crystal & space group & case & observed & theory & remark & result \\
\hline
tetragonal CuPdMg2 & P4/mmm, no. 123 & - & - & r2SCAN & - & mean atoms-in-molecules (AIM) basin volume for Mg 5.7 Å3; mean atoms-in-molecules (AIM) basin volume for Pd 26.7 Å3; mean atoms-in-molecules (AIM) basin volume for Cu 23.9 Å3 \\
c-BAs & - & pair made of a carbon atom occupying an arsenic lattice site and a vacancy on the arsenic sublattice (CAs–VAs) & - & HSE06 & C_As–v_As(-1) can rearrange into a lower defect; v_As(0) can rearrange into a lower defect & association energy (C_As^-1 + V_As^0 -> (C_As–V_As)^-1, energy cost of separating the pair) 0.61 eV \\
cubic Mn5Si3O12 & Ia-3d, no. 230 & - & volume = 10.40 Å³/atom (diffraction) & PBE+U & - & volume 10.8 Å^3/atom \\
monoclinic Al2SrO4 & - & -1% biaxial strain in the (100) plane & unstrained Al2SrO4 (P21): optical gap = 6.5 eV (onset of fundamental absorption in VUV spectra) & mBJ & - & theoretical E_gap 6.63 eV \\
rhombohedral Ba2MgB2O6 & R-3m, no. 166 & lithium atom occupying a magnesium lattice site (LiMg) & - & r2SCAN with HSE06 band edges & further charges may be stable & ZPL of the conduction-band-to-defect transition (initial charge state 0) 5.65 eV; reorganisation energy λ for electron capture by a centre of charge 0 1.20 eV; average vibrational quantum for electron capture by a centre of charge 0 79 meV; lower bound on the Huang–Rhys factor S for electron capture in charge state 0 15.3; classical NMP barrier (e⁻ capture, initial charge state 0) 4.13 eV; emission maximum assuming radiative electron capture by a center of charge 0 4.45 eV \\
monoclinic TbLaNBr3 & C2/m, no. 12 & - & - & r2SCAN+rVV10 & - & volume 27.4 Å^3/atom \\
triclinic SrSc2Se4O12 & P-1, no. 2 & lithium atom occupying a strontium lattice site (LiSr), in the growth that favours it most & - & r2SCAN with HSE06 band edges & further charges may be stable & E_f(q = -1, EF = E_VBM) 2.69 eV \\
Ba2SrBi2 & Cmc21 & holes & - & r2SCAN with spin–orbit coupling & The undoped crystal's own electrons and holes change the coefficient by 10 μV/K or more up to 10¹⁹ per cm³ at 900 K, and the second set's often at heavier doping and lower temperature too. Those values hang on the gap, and on giving electrons and holes the same relaxation time. r2SCAN usually makes a gap too narrow. HSE06 gives these bands a gap of 0.88 eV & maximum S²σ/τ at room temperature 4.4 ×10¹⁰ W/(m K² s); maximum S²σ/τ at 600 K 7.5 ×10¹⁰ W/(m K² s); maximum S²σ/τ at 900 K 10 ×10¹⁰ W/(m K² s) \\